First-principles data

According to HSE06, KYbP2O7 in P21/c has a calculated energy gap of 5.0 eV.
According to r2SCAN, Ca3ScSn12 in P4/mmm has a calculated energy gap of 0.0 eV.
According to HSE06, MgLa2GeO6 in R-3 (-1% biaxial strain in the (0001) plane) has a calculated energy gap of 6.1 eV.
At the optB86b-vdW level, TlBi2 in P6/mmm shows a calculated energy gap of 0.0 eV. Experiment gives it a band gap of 0 eV (a metal, no gap).
At the PBEsol level, CsRbZn2P2 in P-3m1 shows a calculated energy gap of 0.5 eV.
At the HSE06 level, Tl3NiMn2Cl9 in P-3m1 shows a calculated energy gap of 3.7 eV.
According to HSE06, SrBi2O6 in P63/mcm has a calculated energy gap of 2.6 eV. In the lab, SrBi2O6 (P-31m) shows an optical gap of 1.93 eV (diffuse reflectance).
At the HSE06 level, PdV2Te4 in I41/amd shows a calculated energy gap of 0.0 eV.
According to r2SCAN+rVV10, PbAt2 in P63mc has a calculated energy gap of 1.9 eV.
According to HSE06, disodium tellurate in Pbam has a calculated energy gap of 3.6 eV.
At the HSE06 level, LiGaI4 in P21/c shows a calculated energy gap of 3.4 eV.
According to HSE06, Ca16CoSi7O32 in P1 has a calculated energy gap of 3.2 eV.